Simulation summary

WC-type NbN by PBE+rVV10L → density of states within about 0.2 eV of the Fermi energy 0.112 states/eV per atom, direction-averaged Drude plasma frequency 1.542 eV, bare in-plane plasma frequency ω_p,ab 1.629 eV, orientationally averaged ρλ figure of merit 63.26 10⁻¹⁶ Ω m², ρ_0λ within the basal plane 57.13 10⁻¹⁶ Ω m², bulk resistivity × MFP, c direction 80.52 10⁻¹⁶ Ω m² [lab value: NbN (Fm-3m): plasma energy 10.6 eV (film, ellipsometry), plasma energy 9.15 eV (film, Drude-Lorentz fit to a published dielectric function)]